Computed values

hybrid DFT (HSE06) predicts that orthorhombic calcium metaplumbate has a calculated minimum direct energy gap of 1.71 eV. hybrid DFT (HSE06) gives tetragonal C8H24FeN2Se10Sn4 (I-4, tetragonal) a calculated minimum direct energy gap of 2.03 eV and a bandgap calculated with spin–orbit coupling (SOC) of 2.03 eV. hybrid DFT (HSE06) predicts that antiperovskite Li3HSe has a calculated minimum direct energy gap of 4.99 eV and a bandgap calculated with spin–orbit coupling (SOC) of 4.42 eV. hybrid DFT (HSE06) gives monoclinic BaS8 (P2/c, monoclinic) a calculated minimum direct energy gap of 3.03 eV and a bandgap calculated with spin–orbit coupling (SOC) of 2.90 eV. hybrid DFT (HSE06) predicts that Ruddlesden-Popper strontium orthotitanate (I4/mmm, tetragonal) has a calculated minimum direct energy gap of 3.76 eV, a bandgap calculated with spin–orbit coupling (SOC) of 3.57 eV, a crystallographic density Dx of 5.05 g/cm³ and a ΔE vs. competing phases of -11 meV per atom. Experiment gives it a band gap of 3.5 eV (powder, UV-Vis against BaSO4) and a density of 4.7 g/cm³. r2SCAN+rVV10 gives monoclinic C16H16N2O2S2 (C2/c, monoclinic) a calculated minimum direct energy gap of 3.95 eV. DFT (r2SCAN) gives orthorhombic PbDyCuSe3 (Pnma, orthorhombic) (remark: 4f levels left out) a calculated minimum direct energy gap of 1.61 eV. hybrid DFT (HSE06) gives orthorhombic C5H9FN2O3 (P212121, orthorhombic) a calculated minimum direct energy gap of 6.31 eV and a bandgap calculated with spin–orbit coupling (SOC) of 6.31 eV.